DFT results

Within rVV10, rhombohedral Ge2MnSe4 [R-3m] (at 3 GPa) (remark: without LO-TO splitting) is found to have a highest zone-center phonon frequency of 268 cm-1.

N-type carriers in monoclinic AuO [C2/c] was studied in r²SCAN with spin–orbit coupling (remark: The undoped crystal's own electrons and holes change the coefficient by 10 μV/K or more up to 10²¹ per cm³ at 300 K, up to 10²¹ at 600 K and up to 10²¹ at 900 K, and the second set's often at heavier doping and lower temperature too. Those values hang on the overlap, and on giving electrons and holes the same relaxation time. r2SCAN can close a real gap. HSE06 gives these bands a gap of 0.08 eV), where its highest power factor over relaxation time (300 K) equals 5.0 ×10¹⁰ W/(m K² s), its highest power factor over relaxation time (600 K) equals 13 ×10¹⁰ W/(m K² s) and its highest power factor over relaxation time (900 K) equals 14 ×10¹⁰ W/(m K² s).

rutile-type NiF2 (at 300 K) was studied in r²SCAN+U, where its lattice thermal conductivity within one 100 nm grain (a) equals 10 W/(m K), its lattice thermal conductivity within one 100 nm grain (b) equals 10 W/(m K) and its lattice thermal conductivity within one 100 nm grain (c) equals 18 W/(m K).

Within r²SCAN+rVV10, triclinic C6H8Na2O11S2 [P-1] is found to have a mean electron effective mass of 6.10 m_e.

CdZn2S3 [I-4m2] (+3% biaxial strain in the (001) plane) was studied in DSH, where its calculated smallest direct gap equals 3.122 eV.

Within r²SCAN+rVV10, Ba2TeSe5 [Cm] is found to have an energy above hull of 30 meV/atom, a cohesive energy of 3.79 eV/atom, a density of 5.37 g/cm³ and a formation energy with spin-orbit coupling of -1.230 eV/atom.

Within r²SCAN+rVV10, C2H6O6P2Pu [P21/c] is found to have an electron mass (along c) of 33 m_e.

Within r²SCAN+U+rVV10, CsZnMnCl5 [C2/c] is found to have a hole mass (at 2° from c) of 2.3 m_e, a hole mass (along b) of 28 m_e and a hole mass (at 2° from the normal to the bc plane) of 37 m_e.

Within PBEsol, a neutral In vacancy (site 1 of 2) in Y3Sc2In3N8 [C2/m] (32-atom cell) (remark: doubtful: the moment doesn't fit the electron count, so bands are partly filled on this k-mesh) is found to have a net spin moment of the cell of 1.594 μB and a largest spin moment on one atom of 0.251 μB.

tetragonal RhPd4Pt5 [P4/mmm] was studied in r2SCAN, where its magnetisation equals 0.28 T and its spin polarisation at Fermi level equals -8 %.

Within PET-OMat-S (machine-learned potential), monoclinic Nb3W2Mo [P2/m] is found to have a volume of 17.1 Å³/atom.

The (110) surface of tetragonal MgTaNi2 [P4/mmm] (8.7 Å film) was studied in r2SCAN, where its work function equals 4.21 eV.

Within r2SCAN, hexagonal Sc2CoAl3 [P6_3/mmc] is found to have a states at the Fermi level per eV per atom of its element (Sc 3d) of 0.30, a states at the Fermi level per eV per atom of its element (Co 3d) of 0.32 and a states at the Fermi level per eV per atom of its element (Al 3p) of 0.098.

Within r2SCAN, a N_O-Mg_Hf pair in m-HfO2 (remark: Mg_Hf–N_O(+3) has rearranged away from the named sites; the host may rearrange around N_O(+3)) is found to have a binding energy (positive if they attract) (Mg_Hf(0) + N_O(+3) → Mg_Hf–N_O(+3)) of 3.32 eV.

Within r²SCAN+rVV10, orthorhombic CsRbAgBi [Ama2] is found to have an electron density of states mass of 0.21 m_e, an effective density of conduction states at 300 K of 2.5e+18 per cm³, a distance to the next conduction band of 0.27 eV, a hole mass of 3.1 m_e, a hole density of states mass of 7.8 m_e and an effective density of valence states at 300 K of 5.5e+20 per cm³.

tetragonal TaNbCuNi [P4mm] was studied in HSE06 (remark: doubtful: it includes the strain energy of another functional's geometry), where its formation energy equals -0.03 eV/atom.

Within r2SCAN, monoclinic CsCO2N5 [C2/c] is found to have an elastic constant (C46) of 4.1 GPa.

Within HSE06+BSE, rhombohedral Ba2LaNbO6 [R-3] (remark: doubtful) is found to have a binding energy of the lowest direct exciton of 0.689 eV, an energy of the lowest bright exciton of 4.284 eV and a refractive index at 589 nm with excitons of 2.235.

Sc3OsC3 [Cmcm] was studied in r2SCAN, where its mean Bader charge (Sc) equals 1.69 e, its mean Bader charge (Os) equals -0.08 e and its mean Bader charge (C) equals -1.67 e.

Within r2SCAN, CuAl5Se8 [P-42m] is found to have a rms displacement along one axis at 0 K (Cu) of 0.055 Å, a rms displacement along one axis at 0 K (Al) of 0.053 Å and a rms displacement along one axis at 0 K (Se) of 0.044 Å.

tetragonal HgTe [P4_2/mnm] (+0.5% biaxial strain in the (001) plane) was studied in LDA, where its volume equals 35.7 Å³/atom. Experiment gives unstrained HgTe (F-43m) a volume of 34.01 Å³/atom (diffraction).

Within r²SCAN+rVV10 with HSE06 band edges, an Er_Zn center in tetragonal ordered Mg0.5Zn0.5Se [P-4m2] (remark: further charges may be stable; 4f levels left out) is found to have a transition level above valence band (+1/0) of 2.90 eV and a transition level below conduction band (+1/0) of 0.04 eV.

Within PBEsol, monoclinic MgSc2S4 [C2/m] is found to have a formation energy of -1.81 eV/atom.

Within r²SCAN+rVV10, tetragonal Ba2RuIrSi2 [P-4m2] (remark: metallic, and in good metals electrons carry most of the heat) is found to have a bulk over shear modulus of 1.52, a longitudinal sound speed of 3.17 km/s, a transverse sound speed of 1.87 km/s, a mean sound speed of 2.07 km/s, a Debye temperature of 204 K and a minimum lattice thermal conductivity of 0.42 W/(m K).

Within HSE06 with spin–orbit coupling, orthorhombic Ba2MgP2 [Cmc2_1] is found to have a undoped Seebeck coefficient (900 K) of -420 μV/K.

Within r2SCAN, Ce3Si2 [P4/mbm] is found to have a nearest neighbours (Si–Si) of 2.44 Å and a nearest neighbours (Ce–Si) of 3.14 Å.

Within r2SCAN, Ba2Nd2Cu2Ti2O11 [P4/mmm] (remark: 4f levels left out) is found to have an energy above hull of 0.0 meV/atom, a density of 6.61 g/cm³ and a net moment without 4f moments of 0.00 μB per formula unit.

tetragonal FeIr2Rh [I-4m2] (at 2 GPa) was studied in HSE06, where its volume equals 13.6 Å³/atom.

Within LDA, hexagonal In2CN2O2 [P6_3/mmc] is found to have a volume of 12.3 Å³/atom.

Within PBEsol+DMFT at 600 K, trigonal TaTc2O9 [P-3m1] is found to have a magnetic ions' share of the states at the poorer edge of the gap by DMFT, taken as 0 if there is no gap or a wide band sets it of 0.00 %.

orthorhombic Sr3GeSe4 [Pmm2] was studied in r²SCAN+rVV10, where its calculated band gap equals 1.41 eV.

A neutral V_Cu center (next to 7 Al and 3 Cu) in monoclinic ZrCu5Al7 [C2] (26-atom cell) was studied in r²SCAN+SOC, where its density of states within about 0.4 eV of the Fermi level equals 0.254 states/eV per atom.